* VPd2Pt (P4/mmm), -0.8% (100) biaxial strain: PBEsol+DMFT electronic heat capacity coefficient γ 49.56 mJ/(mol K²)
* HfPdAg (Cmcm): DFT (r2SCAN) energy above hull 0.0 meV/atom, cohesive energy 4.94 eV/atom, states at Fermi level 0.31 per eV per atom, unenhanced Sommerfeld coefficient 2.19 mJ/(mol K²), density 12.39 g/cm³, formation energy with spin-orbit coupling -0.495 eV/atom
* Mg2MnF6 (P-31m): r2SCAN+U isochoric heat capacity (50 K) 21.6 J/(mol K), isochoric heat capacity (100 K) 74.7 J/(mol K), isochoric heat capacity (200 K) 152.1 J/(mol K), isochoric heat capacity (298 K) 185.4 J/(mol K), isochoric heat capacity (600 K) 213.3 J/(mol K), isochoric heat capacity (1000 K) 220.5 J/(mol K)
* Mn2VF6 (P42/mnm): r2SCAN+U vibrational entropy (50 K) 15.3 J/(mol K), vibrational entropy (100 K) 59.4 J/(mol K), vibrational entropy (200 K) 152.1 J/(mol K), vibrational entropy (298 K) 224.1 J/(mol K), vibrational entropy (600 K) 369.0 J/(mol K), vibrational entropy (1000 K) 481.5 J/(mol K)
* Mg3SnP2Se2 (Pmc2_1): PET-MAD, harmonic, on a structure that the potential relaxed and DFT didn't ratio of the lowest phonon gap's upper edge to its lower (1 if there is no gap) by a learned potential 1, zero-point energy by a learned potential 38.8 meV per atom, vibrational entropy at 298 K by a learned potential 242.4 J/(mol K)
* YSi3 (I4/mmm): DFT (r2SCAN) isochoric heat capacity (50 K) 16.8 J/(mol K), isochoric heat capacity (100 K) 49.2 J/(mol K), isochoric heat capacity (200 K) 80.0 J/(mol K), isochoric heat capacity (298 K) 90.0 J/(mol K), isochoric heat capacity (600 K) 97.2 J/(mol K), isochoric heat capacity (1000 K) 98.8 J/(mol K)
* Ta2VTe2Se4 (P3m1): r2SCAN+rVV10 energy above hull 73 meV/atom, cohesive energy 4.90 eV/atom, states at Fermi level 0.32 per eV per atom, unenhanced Sommerfeld coefficient 6.75 mJ/(mol K²), density 7.50 g/cm³, formation energy with spin-orbit coupling -0.741 eV/atom
* C10H8O6Zn (C2/c): r2SCAN+rVV10 isochoric heat capacity (50 K) 52 J/(mol K), isochoric heat capacity (100 K) 112 J/(mol K), isochoric heat capacity (200 K) 195 J/(mol K), isochoric heat capacity (298 K) 260 J/(mol K), isochoric heat capacity (600 K) 408 J/(mol K), isochoric heat capacity (1000 K) 503 J/(mol K)
* AgMn3Sn2S8 (R3m): DFT (r2SCAN) energy above hull 64 meV/atom, cohesive energy 3.71 eV/atom, states at Fermi level 0.37 per eV per atom, unenhanced Sommerfeld coefficient 12.3 mJ/(mol K²), density 4.31 g/cm³, formation energy with spin-orbit coupling -0.655 eV/atom
* PrFe4B4 (P4_2/n): DFT (r2SCAN) energy above hull 53 meV/atom, states at Fermi level 0.43 per eV per atom, unenhanced Sommerfeld coefficient 9.09 mJ/(mol K²), density 6.86 g/cm³, net moment without 4f moments 0.00 μB per formula unit
* Fe4CoMn3 (P4/mmm): PBEsol+DMFT electronic heat capacity coefficient γ 57.880 mJ/(mol K²)
* CuPtAsO6 (P-31c): DFT (r2SCAN) energy above hull 68 meV/atom, cohesive energy 4.10 eV/atom, states at Fermi level 0.33 per eV per atom, unenhanced Sommerfeld coefficient 6.93 mJ/(mol K²), density 7.82 g/cm³, formation energy with spin-orbit coupling -0.831 eV/atom
* V2Ru (11-20) (P-3m1), 10.3 Å thick layer: PBEsol+DMFT electronic heat capacity coefficient γ 9.633 mJ/(mol K²)
* La2LuSi2 (P4/mbm): DFT (r2SCAN) energy above hull 0.0 meV/atom, cohesive energy 5.06 eV/atom, states at Fermi level 0.72 per eV per atom, unenhanced Sommerfeld coefficient 8.50 mJ/(mol K²), density 6.42 g/cm³
* Zr2Co (Pnma): DFT (r2SCAN) energy above hull 41 meV/atom, cohesive energy 5.54 eV/atom, states at Fermi level 0.77 per eV per atom, unenhanced Sommerfeld coefficient 5.46 mJ/(mol K²), density 7.20 g/cm³ [expt.: Zr2Co (I4/mcm): Sommerfeld coefficient 27.99 mJ/(mol K²) (at a low temperature, by calorimetry)]
* RhCoZnSn (110) (F-43m), 8.6 Å thick layer: PBEsol+DMFT electronic heat capacity coefficient γ 15.164 mJ/(mol K²)
* RhZn3Sb3 (P2_1/m): PET-MAD, harmonic, on a structure that the potential relaxed and DFT didn't ratio of the lowest phonon gap's upper edge to its lower (1 if there is no gap) by a learned potential 1, zero-point energy by a learned potential 21.4 meV per atom, vibrational entropy at 298 K by a learned potential 296.8 J/(mol K)
* ZnGaAlO4 (Imma): DFT (r2SCAN) vibrational entropy (50 K) 3.5 J/(mol K), vibrational entropy (100 K) 18.9 J/(mol K), vibrational entropy (200 K) 62.3 J/(mol K), vibrational entropy (298 K) 105.7 J/(mol K), vibrational entropy (600 K) 207.2 J/(mol K), vibrational entropy (1000 K) 291.2 J/(mol K)
* Sc2TiRe2GeB2 (I4cm), element: Ge: a learned potential, harmonic, at constant volume, on a structure that the potential relaxed and DFT didn't harmonic heat capacity at 298 K by a learned potential 167.2 J/(mol K)
* Ba4InTaO8 (Cmmm): DFT (r2SCAN) vibrational entropy (50 K) 39 J/(mol K), vibrational entropy (100 K) 126 J/(mol K), vibrational entropy (200 K) 276 J/(mol K), vibrational entropy (298 K) 388 J/(mol K), vibrational entropy (600 K) 610 J/(mol K), vibrational entropy (1000 K) 784 J/(mol K)
* YMg5Rh (Cmcm): DFT (r2SCAN) energy above hull 0.0 meV/atom, cohesive energy 2.88 eV/atom, states at Fermi level 0.41 per eV per atom, unenhanced Sommerfeld coefficient 6.79 mJ/(mol K²), density 3.42 g/cm³
* Tl3Cr2PuS6 (C2/m): DFT (r2SCAN) energy above hull 52 meV/atom, cohesive energy 3.88 eV/atom, states at Fermi level 0.14 per eV per atom, unenhanced Sommerfeld coefficient 3.8 mJ/(mol K²), density 7.03 g/cm³, formation energy with spin-orbit coupling -0.997 eV/atom
* Sc3Ti (Pmm2): DFT (r2SCAN) energy above hull 83 meV/atom, cohesive energy 4.11 eV/atom, states at Fermi level 1.04 per eV per atom, unenhanced Sommerfeld coefficient 9.80 mJ/(mol K²), density 3.29 g/cm³
* Co2Ag3Cu3 (Amm2): PBEsol+DMFT electronic heat capacity coefficient γ 111.76 mJ/(mol K²)
* cesium metavanadate (CsVO3) (Pbcm): r2SCAN, harmonic, at constant volume harmonic heat capacity at 298 K by r2SCAN 96.5 J/(mol K)
* ZnGa8 (I4/mmm): DFT (r2SCAN) energy above hull 134 meV/atom, cohesive energy 2.55 eV/atom, states at Fermi level 0.34 per eV per atom, unenhanced Sommerfeld coefficient 7.29 mJ/(mol K²), density 6.60 g/cm³
* Hf2SiC (P63/mmc): r2SCAN, harmonic ratio of the lowest phonon gap's upper edge to its lower (1 if there is no gap) by r2SCAN 1.56, zero-point energy by r2SCAN 51.7 meV per atom, vibrational entropy at 298 K by r2SCAN 102.4 J/(mol K)
* Pd5GeAs (P4/mmm): DFT (r2SCAN) energy above hull 57 meV/atom, cohesive energy 4.27 eV/atom, states at Fermi level 0.41 per eV per atom, unenhanced Sommerfeld coefficient 6.86 mJ/(mol K²), density 10.38 g/cm³
* NdCoIn2 (Pmma), double counting: fixed, bands: r2scan, kelvin: 600: r2SCAN+DMFT at 600 K with a fixed double counting (remark: 4f levels left out) magnetic ions' share of the states at the poorer edge of the gap by DMFT, taken as 0 if there is no gap or a wide band sets it 0.00 %, electronic heat capacity coefficient by DMFT 21.6 mJ/(mol K²)
* CaMg2Au4Ga (R-3m): DFT (r2SCAN) energy above hull 115 meV/atom, cohesive energy 3.29 eV/atom, states at Fermi level 0.33 per eV per atom, unenhanced Sommerfeld coefficient 6.16 mJ/(mol K²), density 10.1 g/cm³, formation energy with spin-orbit coupling -0.536 eV/atom
* ErFe2Si2 (I4/mmm), -2% (001) biaxial strain: PBEsol+DMFT electronic heat capacity coefficient γ 18.305 mJ/(mol K²)
* MoPd2Si3 (Pmc2_1): DFT (r2SCAN) energy above hull 76 meV/atom, cohesive energy 5.14 eV/atom, states at Fermi level 0.27 per eV per atom, unenhanced Sommerfeld coefficient 3.84 mJ/(mol K²), density 7.47 g/cm³